DFT results

| formula | symmetry | system | method | remark | result | observed |
|---|---|---|---|---|---|---|
| NaNpCO<sub>5</sub> | #31 | - | HSEsol | - | largest spin moment on one atom 1.560 μB | - |
| α-TeO<sub>2</sub> | - | Mo-on-Te substitution, x_Mo = 25% | HSE06 hybrid DFT | doubtful: differences from other cells or methods may come from unequal k-meshes, smearings or other settings | largest spin moment on one atom 1.209 μB | - |
| BaSrCrTaO<sub>6</sub> | #216 | under 8 GPa | HSE12 | not the ground state | largest spin moment on one atom 2.557 μB | - |
| HMnOCl | Cmc21 | - | r2SCAN+rVV10 | - | largest spin moment on one atom 4.380 μB | - |
| Cs<sub>2</sub>MoOCl<sub>5</sub> | #107 | - | HSE06 hybrid DFT | - | largest spin moment on one atom 0.485 μB | - |
| KAg<sub>2</sub>FeV<sub>2</sub>O<sub>8</sub> | #147 | - | DFT (PBEsol) | not the ground state | largest spin moment on one atom 3.827 μB | ordered moment = 3 μB (for Fe, 1.5 K, neutron powder diffraction) |
| UPb<sub>2</sub> | #65 | (100) surface, 6.7 Å thick film | DFT (PBEsol) | doubtful: the result may have an error that comes from the set-up or the analysis | largest spin moment on one atom 1.468 μB | - |
| NaCrSe<sub>2</sub> | #160 | (11-20) surface, 9.3 Å thick film | HSE03 | - | largest spin moment on one atom 3.249 μB | - |
| NiAgF<sub>4</sub> | #12 | in the unit cell of PdAgF<sub>4</sub> | HSE06 hybrid DFT | - | largest spin moment on one atom 0.979 μB | - |
| C<sub>10</sub>H<sub>2</sub>CuF<sub>12</sub>O<sub>4</sub> | #2 | - | HSE06+D3(BJ) | - | largest spin moment on one atom 0.718 μB | - |
| MnZnGa<sub>4</sub>O<sub>8</sub> | #216 | - | r2SCAN meta-GGA | - | largest spin moment on one atom 4.460 μB | - |
| RbFeF6 | R-3m | spins 120° spiral | HSE06 hybrid DFT | - | largest spin moment on one atom 2.728 μB; energy relative to the parallel start 5.583 meV per Fe atom | - |
| Ca<sub>2</sub>MnSbO<sub>6</sub> | #12 | - | TASK | not the ground state | largest spin moment on one atom 3.843 μB | - |
| AgCrP2S6 | P2/c | +1.2% uniaxial strain along [001] | HSE06 hybrid DFT | not the ground state | largest spin moment on one atom 2.907 μB | - |
| PbCr<sub>2</sub>O<sub>6</sub> | #162 | - | HSE06 hybrid DFT | - | largest spin moment on one atom 1.098 μB | - |
| Eu<sub>2</sub>O<sub>2</sub>Se | #164 | -2% [11-20] uniaxial strain | HSE06 hybrid DFT | - | largest spin moment on one atom 5.971 μB; energy relative to the unstrained cell 3.311 meV/atom; uniaxial stress, positive in tension -2.944 GPa | - |
| hematite (Fe<sub>2</sub>O<sub>3</sub>) | - | +1.12% shear deformation between [11-20] and [0001] | HSE06 hybrid DFT | - | largest spin moment on one atom 4.264 μB | unstrained Fe2O3 (α, corundum, R-3c): ordered moment = 5 μB (for Fe, approximate, neutron diffraction) |
| NiGeF<sub>4</sub> | #15 | under 3 GPa | HISS | - | largest spin moment on one atom 1.808 μB | - |
| InFeGaF<sub>6</sub> | #5 | udud magnetic order | DFT (PBEsol) | - | largest spin moment on one atom 3.384 μB; energy relative to the parallel start 0.312 meV per Fe atom | - |
| NdHI<sub>2</sub> | #194 | +2.25% shear deformation between [11-20] and [0001] | r2SCAN+SOC | doubtful: the cells may be in different spin or electronic states, so their differences needn't come from the stated change | largest spin moment on one atom 2.756 μB; largest orbital moment on one atom, in size 0.611 μB | - |
| MnO | Cmc21 | - | DFT-LDA | - | largest spin moment on one atom 4.358 μB | MnO (rocksalt with rhombohedral distortion below the Neel temperature, Fm-3m): ordered moment = 4.892 μB (for Mn) |
| MgBeMn<sub>2</sub>Te<sub>4</sub> | #8 | +1.5% [010] uniaxial strain | DFT (PBEsol) | - | largest spin moment on one atom 4.122 μB; energy relative to the unstrained cell 0.768 meV/atom; uniaxial stress, positive in tension 0.575 GPa | - |
| FeSnAl | #107 | - | HSE03 | - | largest spin moment on one atom 1.789 μB | - |
| VW<sub>3</sub>S<sub>4</sub>Te<sub>4</sub> | #156 | - | r2SCAN+rVV10 | doubtful | largest spin moment on one atom 1.158 μB | - |
| MnFe<sub>2</sub>F<sub>8</sub> | #121 | (110) surface, 10.0 Å thick film | HSE06 hybrid DFT | not the ground state; doubtful: the result may have an error that comes from the set-up or the analysis | largest spin moment on one atom 4.511 μB | - |
| KIrF6 | R-3m | (11-20) surface, 15.2 Å film | r2SCAN+rVV10 | - | largest spin moment on one atom 1.054 μB | - |
| ZrIrPtNi | #47 | - | r2SCAN+SOC | - | largest spin moment on one atom 0.497 μB; largest orbital moment on one atom, in size 0.033 μB | - |
| FeSbO4 | I41md | spins ferromagnetic | HSEsol | - | largest spin moment on one atom 2.847 μB | - |
| C<sub>8</sub>H<sub>32</sub>B<sub>6</sub>CrO<sub>2</sub> | #14 | under 1.5 GPa | optB88-vdW | not the ground state; doubtful: the cells may be in different spin or electronic states, so their differences needn't come from the stated change | largest spin moment on one atom 3.353 μB | - |
| Tl<sub>2</sub>MnSnCl<sub>6</sub> | #148 | (10-10) surface, 8.6 Å thick film | HISS | not the ground state | largest spin moment on one atom 4.482 μB | - |
| NaCuPS4 | I-4 | - | DFT (PBEsol) | doubtful: the smearing may have much effect on the result | largest spin moment on one atom 0.246 μB | - |
| rhombohedral LaAlO<sub>3</sub> | #167 | W-on-Al substitution, 1 in every 8 substituted | r2SCAN meta-GGA | doubtful: differences from other cells or methods may come from unequal k-meshes, smearings or other settings | largest spin moment on one atom 1.439 μB | - |